Simulation summary

Within DD-r²SCANH with spin-orbit coupling, γ-CuI (F-43m) is found to have a calculated bandgap energy of 2.9 eV. In experiments on CuI (F-43m), the band gap is 3.12 eV (γ, zincblende, 0 K, direct).

Within r²SCAN, for the best-conducting or the mean polarisation, orthorhombic Pd₃Ag₅Cd₈ (No. 25) is found to have an energy ħω_pl of the lowest plasma resonance (highest-conductivity or mean polarisation) of 7.91 eV.

Bi2Ir2O7 (Fd-3m) was studied in r²SCAN, from the optical spectrum, where its plasma frequency of the Drude term equals 2.72 eV.

Within r²SCAN, rhombohedral RbHgCl₃ (No. 167) is found to have a calculated bandgap energy of 3.5 eV.

LuSBr (P4/nmm) was studied in r²SCAN+rVV10, where its E_f equals -2.0 eV atom⁻¹.

tetragonal LuBi₂O₄Cl (No. 123) was studied in r²SCAN, where its net spin moment equals 0.0 μB per atom.

Within r²SCAN, NaAgSb (F-43m) is found to have a width of the transparency window above the lowest plasmon of 0.00 eV, a width of the energy window where the principal components of Re ε differ in sign of 0.00 eV, a metric chroma (C*) of 55, a L* value of 64, a redness (a*) of 32 and a b* value of 44.

orthorhombic Na₂AuAs (No. 63) was studied in r²SCAN, where its high-frequency dielectric constant equals 13.20.

ZnAl₂O₄ spinel (pressurized to 6 GPa) was studied in PBEsol, where its volume equals 9 Å³ per atom. Experiment gives ZnAl2O4 (Fd-3m) at ambient pressure a volume of 9.46 Å³/atom (diffraction).

TlBiSI2 (P21/m) was studied in rev-vdW-DF2, where its volume equals 36 Å³ per atom.

Within PBEsol, tetragonal BaNiS₂ (No. 129) is found to have a ρ of 5.24 g/cm3 and a density of states at the Fermi level of 0.33 per eV per atom. Experimentally, it has a density of 4.94 g/cm³ (tetragonal, single crystal, directly measured density).

Within HSE06, Bi2ZnO6 (P42/mnm) is found to have a calculated bandgap energy of 0.5 eV. Experiment gives it a band gap of 1.8 eV (approximate, n-type conductor).

rhombohedral NaInSe₂ (No. 166) ((0001)-plane biaxial strain: +3.6%) was studied in PBE+rVV10L, where its volume equals 25 Å³ per atom. When unstrained NaInSe2 (R-3m) is measured, the volume is 23.79 Å³/atom (diffraction).

RbSCN (P4/nmm) was studied in r²SCAN+rVV10, where its ρ equals 2.51 g/cm3, its decomposition energy ΔE_d (compound minus competing phases) equals 37 meV per atom and its E_coh per atom equals 4.63 eV atom⁻¹.

Within r²SCAN, tetragonal LaPt₃P (No. 129) is found to have an E_f of -1.1 eV atom⁻¹.

Within r²SCAN, rhombohedral NiTcO₃ (No. 148) is found to have a ρ of 6.60 g/cm3, a decomposition energy ΔE_d (compound minus competing phases) of 16 meV per atom and an E_coh per atom of 5.34 eV atom⁻¹.

triclinic BeVO₂(PO₄) (No. 1) was studied in r²SCAN, where its volume equals 13 Å³ per atom.

rhombohedral YCr(BO₃)₂ (No. 148) (double counting: following, kelvin: 600) was studied in PBEsol+DMFT at 600 K, where its magnetic-ion PDOS normalized to the total DOS at the poorer DMFT gap edge (0 when the gap is absent or determined by a wide band) equals 73 % and its mean persistent Cr moment (DMFT) equals 3.0 Bohr magnetons.

Within a calculation of effective masses (r²SCAN on HSE06's structure, without spin-orbit coupling), monoclinic ZnAs₂ (No. 14) is found to have an average hole effective mass of 0.32 m_0, an electron density-of-states effective mass of 0.17 m_0, a lightest principal electron mass of 0.10 m_0, an electron effective mass in the heaviest direction of 0.29 m_0, an energy of the next band above the CBM at the same k-point, relative to the CBM of 0.58 eV and a hole density-of-states effective mass of 0.80 m_0. Measurements on it find a hole mass of 2.45 m_e (monoclinic) and an electron mass of 0.35 m_e (monoclinic).

Within HSE06, fresnoite (Ba₂TiSi₂O₈) is found to have a calculated bandgap energy of 6.0 eV.

Within r²SCAN, rhombohedral Li₂WSiO₆ (No. 146) is found to have a bulk modulus B_0 of 185 GPa.

monoclinic BaCl₂·2H₂O (No. 14) was studied in at 0 K, the Pockels tensor, where its max. clamped EO coefficient r_ij equals 0.00 pm/V, its largest clamped electro-optic figure of merit n³r/ε with ε along the field equals 0.00 pm/V and its clamped (n³r)_max equals 0.0 pm/V.

Within r²SCAN+rVV10, triclinic Cs₃Y₂Cu₃Br₁₂ (No. 1) is found to have a volume of 34 Å³ per atom.

Within r²SCAN, Si: the Si(001) surface with 1 As, 1 P, 1 Si and 2 H added, structure b76b90 is found to have a relative energy (starting structure = 0) of -0.96 eV.

trigonal Rb₂C₆H (No. 164) was studied in r²SCAN+rVV10, where its ρ equals 2.85 g/cm3, its decomposition energy ΔE_d (compound minus competing phases) equals 3 meV per atom, its E_coh per atom equals 5.69 eV atom⁻¹ and its density of states at the Fermi level equals 0.21 per eV per atom.

tetragonal Eu₄Ti₃O₁₀ (No. 139) was studied in PBE, where its volume equals 13 Å³ per atom.

Within PBE, orthorhombic RuPtO₄ (No. 65) is found to have a volume of 11 Å³ per atom.

Within r²SCAN, Tb2NiAl6 (I4/mmm) is found to have a ρ of 5.16 g/cm3, a decomposition energy ΔE_d (compound minus competing phases) of 58 meV per atom and a density of states at the Fermi level of 0.41 per eV per atom.

CsNbTe3 (C2221) was studied in r²SCAN, where its ρ equals 5.43 g/cm3, its decomposition energy ΔE_d (compound minus competing phases) equals 2 meV per atom, its E_coh per atom equals 3.58 eV atom⁻¹ and its density of states at the Fermi level equals 0.26 per eV per atom.

Within r²SCAN, hexagonal BaCdSn (No. 194) is found to have a ρ of 5.92 g/cm3, an E_coh per atom of 2.79 eV atom⁻¹ and a density of states at the Fermi level of 0.067 per eV per atom.

Within PBE, orthorhombic CsCaInSe₃ (No. 63) is found to have a ρ of 4.16 g/cm3, a decomposition energy ΔE_d (compound minus competing phases) of 37 meV per atom and an E_coh per atom of 3.41 eV atom⁻¹.

orthorhombic MoCoB₄ (No. 51) was studied in r²SCAN, where its E_f equals -0.2 eV atom⁻¹.